Calculated properties

[r²SCAN] RhZr3Sc3Te2 [P-62m]: V/N = 22.0 Å³/atom
[PET-OMat-S (machine-learned potential)] MoHf2N [Immm]: V/N = 16.1 Å³/atom
[r²SCAN] Fe5GdP3 [Pnma]: V/N = 13.4 Å³/atom
[r2SCAN+U] Ca2AlMoO5 [Cc]: V/N = 12.9 Å³/atom
[r2SCAN+rVV10] InGeTe [R-3m]: V/N = 31.1 Å³/atom
[r²SCAN] Hg3Mg5 [P63/mcm]: V/N = 21.6 Å³/atom; vs expt.: volume 21.90 Å³/atom (diffraction)
[PBEsol] CdCl2-type nickelous iodide: V/N = 27.2 Å³/atom
[r²SCAN] PbTcO3 [Fd-3m]: V/N = 13.9 Å³/atom